Simulation summary

- AcMg2TaN4 (Pmn21): r2SCAN electron effective mass me* along the a direction 0.38 m₀, me* along b 0.53 m₀, electron effective mass along c 0.57 m₀
- Al₂SrSb₂ (R-3m), mobile electrons: HSE06 + spin-orbit coupling Seebeck coefficient at 900 K and a carrier concentration of 1e+18 cm⁻³ -58 μV K⁻¹, Seebeck coefficient at 900 K and a carrier concentration of 1e+19 cm⁻³ -219 μV K⁻¹, Seebeck coefficient at 900 K and a carrier concentration of 1e+20 cm⁻³ -242 μV K⁻¹, Seebeck coefficient at 900 K and a carrier concentration of 1e+21 cm⁻³ -90 μV K⁻¹
- AlSrSi (P-6m2): r2SCAN combined compliance S11 + S12 (0 K) 5.82 1/TPa, elastic compliance S13 at 0 K -1.62 1/TPa, elastic compliance S33 at 0 K 14.3 1/TPa
- C18H20N2O6S2 (C2): r2SCAN+rVV10 electron density-of-states effective mass 9.6 m₀, conduction band effective density of states Nc at 300 K 7.5e+20 cm⁻³, CB1–CB2 separation 0.14 eV, effective mass (holes) 31 m₀, density of states effective mass of holes 12 m₀, effective density of states for holes at T = 300 K 1.1e+21 cm⁻³
- Ti2RuSn (F-43m), elements: metals: r2SCAN formation energy of the most stable exchange antisite pair 0.81 eV
- Mg4NF5 (C2/m): r2SCAN C11 183 GPa, C12 52.2 GPa, C13 20.6 GPa, C22 211 GPa, C23 19.0 GPa, C33 117 GPa
- Sc₂SSeTe (Pm): r2SCAN+D3(BJ) density 4.392 g cm⁻³, ⟨dNN⟩ 2.639 angstrom, unit-cell parameter a 6.693 angstrom, b 3.873 angstrom, lattice parameter c 9.762 angstrom, angle β between the conventional lattice vectors a and c 100.9 °
- hexagonal lanthanum sesquioxide (P-3m1), Si substitutional on La complexed with a Si substitutional on La: HSE06 (remark: the host may rearrange around Si_La–Si_La(-2)) binding energy Eb for n-type limit, EF = Ec (positive = bound) 0.88 eV
- NpRbCs₂O₅ (Immm): r2SCAN Vzz at the Cs nucleus -15.5 ×10²¹ V/m², (Vxx − Vyy)/Vzz at the Cs site 0.06, abs(CQ) for Cs 1.29 MHz, highest NQR transition frequency for Cs 0.276 MHz, Vzz at the Rb nucleus 7.45 ×10²¹ V/m², (Vxx − Vyy)/Vzz at the Rb site 0.21
- Cu₃F₈ (P2₁/c): r2SCAN electron effective mass m* 5.90 m₀
- Bi₂InBa₂ (Cmc2₁): r2SCAN+rVV10 absorptive part of the interband relative permittivity at 3 eV 14, absorptive part of the interband relative permittivity at 5 eV 5.8
- amorphous (SiO₂)₀.₅₇₃(SrO)₀.₃₀₃(B₂O₃)₀.₁₂₄: r2SCAN with HSE06's shift (remark: a learned potential made the glass) computed E_Tauc 6.580 eV, refractive index n at λ = 633 nm 1.555
- Sc₂SCl₂ (P-3m1): r2SCAN+rVV10 density 3.11 g cm⁻³, decomposition energy ΔEd (compound minus competing phases) -19 meV/atom, cohesive energy per atom 5.11 eV/atom, total DOS at the Fermi energy 0.41 per eV per atom
- strontium scandate (Ama2): r2SCANh computed Eg (direct) 4.855 eV
- (10-12)-oriented Pt₃Na₂Sb surface (P6₃/mmc): r2SCAN workfunction 3.50 eV
- Co₂TeO₆ (P4₂/mnm): r2SCAN+U average on-site IFC (Co) 482 N/m, average on-site IFC (Te) 687 N/m, average on-site IFC (O) 302 N/m
- YPt3Si (P4mm): r2SCAN DOS at EF 0.46 per eV per atom
- Al₇Ru₈Ta₂Si (Amm2): r2SCAN density 9.21 g cm⁻³, decomposition energy ΔEd (compound minus competing phases) 1 meV/atom, total DOS at the Fermi energy 0.17 per eV per atom
- CdAg₂SiTe₂Se₂ (C2): r2SCAN+rVV10 C44 19.5 GPa, C55 12.9 GPa, C66 18.8 GPa, C15 -2.1 GPa, C25 1.6 GPa, C35 6.8 GPa
- Ni₇Zr₂ (Fmmm): r2SCAN cell volume per atom 12.7 A^3/atom [measured: Ni7Zr2 (C2/m): volume = 12.76 Å³/atom (diffraction)]
- MgB₂C₂ (Pnnm): HSE06 computed energy gap 2.25 eV
- h-boron nitride (P6₃/mmc), S substitutional on N: r2SCAN+rVV10 with HSE06 band edges (+1/0) defect level above the top of the valence band 3.88 eV, (+1/0) defect level below the bottom of the conduction band 1.64 eV, (0/−1) defect level above the top of the valence band 4.40 eV, (0/−1) defect level below the bottom of the conduction band 1.12 eV [measured: BN (cubic, F-43m): defect level below the conduction band = 0.32 eV (single crystal, for S, donor, activation energy)]
- Au₅Cu₄Fe (P4/mmm): r2SCAN average QTAIM charge of Fe 0.72 e, average QTAIM charge of Cu 0.35 e, average QTAIM charge of Au -0.42 e
- Ir₃Hf₂Sc₂ (R-3m): r2SCAN cell volume per atom 19.0 A^3/atom
- V₂K₅S₆ (C2/c): r2SCAN+rVV10 E_above_hull 7 meV/atom, cohesive energy per atom 3.90 eV/atom, density 2.17 g cm⁻³
- Rb₂AuHF₆ (I4/mmm): r2SCAN electron density-of-states effective mass 12 m₀, conduction band effective density of states Nc at 300 K 9.8e+20 cm⁻³, CB1–CB2 separation 3.37 eV, effective mass (holes) 1.3 m₀, density of states effective mass of holes 13 m₀, effective density of states for holes at T = 300 K 1.1e+21 cm⁻³
- dibismuth tritelluride (P-3m1): rev-vdW-DF2 electron effective mass m* 0.10 m₀ [measured: Bi2Te3 (tetradymite, R-3m): electron mass = 0.58 m_e (density-of-states)]
- In(101)/B-terminated aluminium diboride-type TiB₂(0001): r2SCAN+rVV10 reversible work per unit area to separate the interface into two free surfaces 2.30 J/m^2, Wad (capped at 2γ_metal) 1.03 J/m^2, wetting angle θ 0 °, interfacial distance 2.21 angstrom
- MnCa₂H₆ (Fm-3m): r2SCAN cell volume per atom 9.8 A^3/atom
- CoSeI (Pmmn): r2SCAN+rVV10 Co 3d partial density of states at the Fermi level per eV per Co atom 0.42, Se 4p partial density of states at the Fermi level per eV per Se atom 0.16, I 5p partial density of states at the Fermi level per eV per I atom 0.22
- RhAgGeS₄ (Imma), at 600 kelvin: r2SCAN 50% thermal conductivity accumulation frequency at 100 nm grain size 54 cm⁻¹, 90% thermal conductivity accumulation frequency at 100 nm grain size 186 cm⁻¹
- MgBeTe2 (Pmn21), electrons: r2SCAN + spin-orbit coupling max. power factor/τ (Seebeck magnitude ≥ 100 μV/K, T = 300 K) 3.8 ×10¹⁰ W/(m K² s), max. power factor/τ (Seebeck magnitude ≥ 100 μV/K, T = 600 K) 20 ×10¹⁰ W/(m K² s)